DFT results

## BaVO2(PO4) (P2_1/c, No. 14), holes
HSE06 + spin-orbit coupling results
absolute Seebeck coefficient S(T = 300 K) at doping level N = 1e+18 cm⁻³: 655 μV/K
absolute Seebeck coefficient S(T = 300 K) at doping level N = 1e+19 cm⁻³: 457 μV/K
absolute Seebeck coefficient S(T = 300 K) at doping level N = 1e+20 cm⁻³: 262 μV/K
absolute Seebeck coefficient S(T = 300 K) at doping level N = 1e+21 cm⁻³: 91 μV/K

## PdSnF6 (P-31c, No. 163)
r2SCAN meta-GGA results
root-mean-square displacement of Pd along one axis at 298 K: 0.090 angstrom
root-mean-square displacement of Sn along one axis at 298 K: 0.084 angstrom
root-mean-square displacement of F along one axis at 298 K: 0.122 angstrom

## WZ InP, magnesium-on-indium substitution (Mg_{In})
r2SCAN+rVV10 with HSE06 band edges results
trap level Et − Ev (0/-1): 0.06 eV
trap depth Ec − Et (0/-1): 1.42 eV
experiment: InP (F-43m): defect level above the valence band = 41 meV (for Mg, shallow acceptor, cation site), defect level above the valence band = 41 meV (for Mg, shallow acceptor)

## Ba6PtS5 (C2/m, No. 12), at T = 300 K
r2SCAN+rVV10 results
κ_lat: 3.4 W/(m K)
monoisotopic lattice thermal conductivity: 3.5 W/(m K)
lattice thermal conductivity at a crystallite size of 100 nm: 1.9 W/(m K)
lattice thermal diffusivity: 2.8 mm²/s
isochoric heat capacity Cv: 1.23 MJ/(m³ K)
anharmonic phonon linewidth as a percentage of phonon frequency (weighted by heat capacity): 1.9

## ScMnGa (Imma)
r2SCAN meta-GGA results
number of 3d electrons per scandium atom in filled states: 1.9
centre of gravity of the occupied Sc 3d states with respect to the Fermi energy: -1.47 eV
number of 3d electrons per manganese atom in filled states: 5.6
centre of gravity of the occupied Mn 3d states with respect to the Fermi energy: -2.93 eV
number of 4s electrons per gallium atom in filled states: 1.2
centre of gravity of the occupied Ga 4s states with respect to the Fermi energy: -6.84 eV

## La4BiSbTe2 (P2/m, No. 10)
r2SCAN+rVV10 results
hyperbolic spectral bandwidth Δ(ħω): 0.00 eV
average interband ε₂ between 800 and 2500 nm: 0.67

## MgRh3 (Imm2, No. 44), (011) slab, top layer Rh, then Rh and Mg
r2SCAN meta-GGA results
work function φ: 4.9 eV

## Mg3HgS4 (P-43m, No. 215), antisite sulfur on the mercury sublattice (S_{Hg})
r2SCAN with HSE06 band edges results
zero-phonon transition energy for electron capture by the q = +1 defect: 2.02 eV
lattice relaxation energy for electron capture by the +1 charge state: 0.77 eV
average phonon energy for electron capture in charge state +1: 31 meV
lower bound on the HR factor for electron capture at charge +1: 24.6
classical barrier for nonradiative electron capture in the +1 charge state: 0.50 eV
Eem (radiative e⁻ capture, initial charge +1): 1.25 eV

## Mg2Ag2AsP (P4/nmm, No. 129), superlattice with 2/2 periodicity
DFT (PBEsol) results
C44: 33.46 GPa
polycrystalline Poisson's ratio ν (Hill average): 0.331
longitudinal wave speed cL in a polycrystal: 4.652 km/s
vt (polycrystal): 2.339 km/s
Debye temperature from elastic constants: 298.2 K

## Sr2Sn (Pnma, No. 62)
r2SCAN shifted to the HSE06 gap results
index of refraction along a at a wavelength of 589 nm: 4.10
refractive index for 589 nm light polarised parallel to the b-axis: 3.60
refractive index at 589 nm for light polarized along c: 4.43

## Sc6In5Sn (Immm)
r2SCAN meta-GGA results
D(EF) with spin-orbit interaction: 0.56 per eV per atom

## Ba2PtPuO6 (C2/m, No. 12)
r2SCAN meta-GGA results
heat of formation: -2.5 eV atom⁻¹

## ScAs/Ga2AsP (001) Schottky contact
r2SCAN with HSE06 band edges results
remark: this method failed a lab check: a barrier's change between two contacts on one III–V crystal; this method failed a lab check: a barrier's change between two nitrides or other such compounds on Si or Ge
φBn: 1.52 eV
φBp: 0.289 eV

## LaAu2Si2 (P4/nmm, No. 129), fixed UAu2Si2 cell
PBEsol+U results
average DOS within approximately ±0.2 eV of the Fermi level: 0.284 states/eV per atom

## Ca2Zn4AlSi3 (C222)
DFT (PBEsol) results
volume per atom: 18 Å³/atom

## KSb (P2_1/c, No. 14), antimony vacancy (V_{Sb}), site multiplicity 4, Wyckoff letter e, coordinates 0.32 0.6 0.29
r2SCAN+rVV10 with HSE06 band edges results
remark: further charges may be stable
zero-phonon transition energy for hole capture by the q = -1 defect: 0.74 eV
Franck–Condon shift for hole capture at charge -1: 0.19 eV
mean phonon energy of the q → q + 1 hole-capture transition with q = -1: 11 meV
lower bound on the Huang–Rhys factor S for hole capture in charge state -1: 17.8
classical barrier for nonradiative hole capture in charge state -1: 0.39 eV
vertical emission energy for radiative hole capture by the -1 state: 0.55 eV

## HfPt5Si (P4/mmm, No. 123)
r2SCAN meta-GGA results
maximum ρλ over the transport axes: 44.1 ×10⁻¹⁶ Ω m²

## zero-dimensional perovskite Cs4PbBr6 (R-3c, No. 167)
r2SCAN and r2SCAN+rVV10 results
maximum polar-mode LO frequency ωLO: 131 cm-1

## KAgPuCl6 (P-31c, No. 163)
r2SCAN+rVV10 results
size of the spin moment per plutonium atom with spin-orbit interaction included: 3.68 μB

## alpha-InCl (P2_13, No. 198)
revTPSS results
a-axis length: 12.154 angstrom
experiment: a = 12.368 Å (cubic)

## Co3Rh2Se8 (C2/m, No. 12)
r2SCAN meta-GGA results
number of 3d electrons per cobalt atom in filled states: 7.7
centre of gravity of the occupied Co 3d states with respect to the Fermi energy: -1.94 eV
number of 4d electrons per rhodium atom in filled states: 8.0
centre of gravity of the occupied Rh 4d states with respect to the Fermi energy: -2.76 eV
number of 4p electrons per selenium atom in filled states: 4.3
centre of gravity of the occupied Se 4p states with respect to the Fermi energy: -3.58 eV

## V3Cu (Cmmm)
HSE06 hybrid DFT results
heat of formation: 0.0 eV atom⁻¹

## B11 ZrAg (P4/nmm)
r2SCAN meta-GGA results
reflectance at a wavelength of 450 nm: 65 %
reflectance at a wavelength of 550 nm: 55 %
reflectance at a wavelength of 633 nm: 56 %
reflectance at a wavelength of 650 nm: 56 %

## K4La6OsI14 (P4/mnc, No. 128)
r2SCAN+rVV10 results
volume per atom: 43 Å³/atom

## Y3InO (C2/c, No. 15)
r2SCAN meta-GGA results
Y-4d N(EF) per eV per Y atom: 0.51
In-5s N(EF) per eV per In atom: 0.013
In-5p N(EF) per eV per In atom: 0.24
O-2p N(EF) per eV per O atom: 0.038

## NbRuRhCu (Pmmm, No. 47)
r2SCAN meta-GGA results
μ_Nb: -0.08 μB
μ_Ru: 0.36 μB
μ_Rh: 0.18 μB
μ_Cu: 0.07 μB

## Na2CoCl4 (Pnma, No. 62)
r2SCAN+U results
DOS effective mass md* of the conduction band: 10 m_0
effective conduction band density of states (300 K): 7.9e+20 per cm³
gap to the next-higher conduction band in the same spin channel: 0.00 eV
mh*: 12 m_0
m*_DOS,h: 10 m_0
hole effective density of states (Nv) at room temperature: 7.9e+20 per cm³

## Ta3Se2 (Aem2)
r2SCAN+rVV10 results
C11: 263 GPa
C12: 52.6 GPa
C13: 79.8 GPa
C22: 118 GPa
C23: 50.8 GPa
C33: 221 GPa

## La4Pd12In (Im-3m, No. 229)
r2SCAN meta-GGA results
number of 5s electrons per indium atom in filled states: 1.1
centre of gravity of the occupied In 5s states with respect to the Fermi energy: -6.40 eV
number of 5p electrons per indium atom in filled states: 2.2
centre of gravity of the occupied In 5p states with respect to the Fermi energy: -2.67 eV

## RbDyO2 (R-3m, No. 166)
r2SCAN meta-GGA results
volume per atom: 17 Å³/atom
experiment: volume = 16.96 Å³/atom (diffraction)

## In3AlP3As (Amm2, No. 38)
HSE06 hybrid DFT results
calculated lowest direct band-gap energy E_dir: 1.581 eV

## BaAu3In4 (P4/mmm, No. 123)
r2SCAN meta-GGA results
optical absorption per unit volume of a small spherical particle in water between 400 and 700 nm: 19 μm²/μm³
optical absorption per unit volume of a small spherical particle in water between 700 and 1350 nm: 4.3 μm²/μm³